Calculated properties

L12 Fe3Pt, +1.2% biaxial strain in the (110) plane by PBEsol → magnetic moment per atom 2.06 μ_B/atom [observed: unstrained Fe3Pt (Cu3Au (L1_2) type, ordered, Pm-3m): saturation moment per atom 2.2 μB (extrapolated to 0 K, magnetization)]
MAB phase Mn2AlB2 (Cmmm) by r2SCAN → magnetic moment per atom 0.00 μ_B/atom
tetragonal Ca6VO8 (I4/mmm) by r2SCAN+U → magnetic moment per atom 0.07 μ_B/atom
monoclinic Ca2YTcO6 (P2_1/c) by r2SCAN → magnetic moment per atom 0.20 μ_B/atom
tetragonal AgTlCoCl4 (I-4), spins parallel by HSE06 → magnetic moment per atom 0.43 μ_B/atom
trigonal TiVI6 (P-31m), on the lattice of ZrVI6 by HSE06+D3(BJ) → magnetic moment per atom 0.38 μ_B/atom
tetragonal Sr2PtN2 (I4/mmm) by r2SCAN+rVV10 → magnetic moment per atom 0.00 μ_B/atom
monoclinic Sc3AsTe (P2_1/m) by r2SCAN → magnetic moment per atom 0.00 μ_B/atom
CaCoPtO6 (P312), on the lattice of CaIrPtO6 by PBEsol → magnetic moment per atom 0.32 μ_B/atom
hexagonal PbCoSiO4 (P6_3) by r2SCAN+U (remark: the magnetic order is undecided) → magnetic moment per atom 0.00 μ_B/atom
tetragonal Co2FeGa (P4/mmm) by r2SCAN → magnetic moment per atom 1.28 μ_B/atom [observed: Co2FeGa (Fm-3m): saturation moment per atom 1.26 μB]
orthorhombic Mn3Ni5 (Cmmm) by r2SCAN+rVV10 → magnetic moment per atom 0.74 μ_B/atom
CoRh2Pt8 (C2/m) by r2SCAN → magnetic moment per atom 0.58 μ_B/atom
monoclinic Rb3UI2Cl6 (C2/m) by r2SCAN+U → magnetic moment per atom 0.08 μ_B/atom
orthorhombic CdSbP (I2_12_12_1) by r2SCAN → magnetic moment per atom 0.00 μ_B/atom
rhombohedral Bi2Sn3Te6 (R-3m) by HSEsol → magnetic moment per atom 0.00 μ_B/atom
V4SiSe8 (F-43m) by r2SCAN → magnetic moment per atom 0.60 μ_B/atom
triclinic SrLaFeVO6 (P1) by r2SCAN+U → magnetic moment per atom 0.00 μ_B/atom
monoclinic ordered Mg0.5Zn0.5Ni2O4 (C2/m) by r2SCAN+U → magnetic moment per atom 0.00 μ_B/atom
triclinic CsWH2F8 (P-1) by r2SCAN+U → magnetic moment per atom 0.08 μ_B/atom
FrWF6 (C2/c) by r2SCAN+U → magnetic moment per atom 0.12 μ_B/atom
orthorhombic ScCrO4 (Cmcm) by MS-B86bl → magnetic moment per atom 0.17 μ_B/atom
cubic LaFeF6 (Fm-3m), -0.8% biaxial strain in the (110) plane by PBEsol+U → magnetic moment per atom 0.62 μ_B/atom
monoclinic K2Rh2USe6 (C2/m) by r2SCAN+rVV10 → magnetic moment per atom 0.00 μ_B/atom